DFT results

1. Ti2PdAu2 in Cmcm: r2SCAN Fermi-level DOS including spin-orbit effects 0.57 per eV per atom
2. Li2MgGeTe4 in I-4: r2SCAN lowest optical-branch frequency at the BZ center (negative for an imaginary mode) 45.14 1/cm, average ε∞ 6.072, orientationally averaged refractive index in the long-wavelength limit 2.464
3. CoO2 in Pnma: r2SCAN+U number of electrons in occupied 3d states per Co atom 6.9, mean energy of the filled cobalt 3d states measured from the valence band edge -3.49 eV, number of electrons in occupied 2p states per O atom 4.8, mean energy of the filled oxygen 2p states measured from the valence band edge -3.43 eV
4. Sr2CaSbBrCl2 in P4/mmm: PBEsol (remark: doubtful: the cell and its end members may not have kept one structure) formation energy referenced to the P4/mmm phases of Sr2CaSbBr3 and Sr2CaSbCl3 1.192 meV atom⁻¹
5. TaW in Fd-3m: r2SCAN incompressibility 259 GPa
6. InS in Pnnm: HSE06 a-axis lattice constant 4.896 Å, length of lattice vector b 10.55 Å, unit-cell edge length c 3.952 Å, crystallographic density Dx 4.779 g/cm³, avg. NN distance rNN 2.517 Å, shortest In–X distance (X in the first shell) 2.517 Å [measured: a = 4.443, b = 10.642, c = 3.94 Å (diffraction, on the paper's own axes), density 5.18 g/cm³]
7. LuYO3 in P63/mmc: r2SCAN shifted to the HSE06 gap refractive index extrapolated to infinite wavelength 1.91, ε_inf 3.64, refractive index at a wavelength of 589 nm 1.94, birefringence Δn at long wavelengths 0.060, refractive-index anisotropy at 589 nm 0.064, Abbe number Vd 45
8. RuZn15 in P-6m2, 99Ru nuclear gamma resonance (NGR) spectrum: r2SCAN ruthenium isomer shift referenced to metallic ruthenium -0.63 mm/s, Ru quadrupole coupling constant -0.15 mm/s, ruthenium electric field gradient (Vzz) -1.99 ×10²¹ V/m², asymmetry parameter η of the Ru EFG tensor 0.00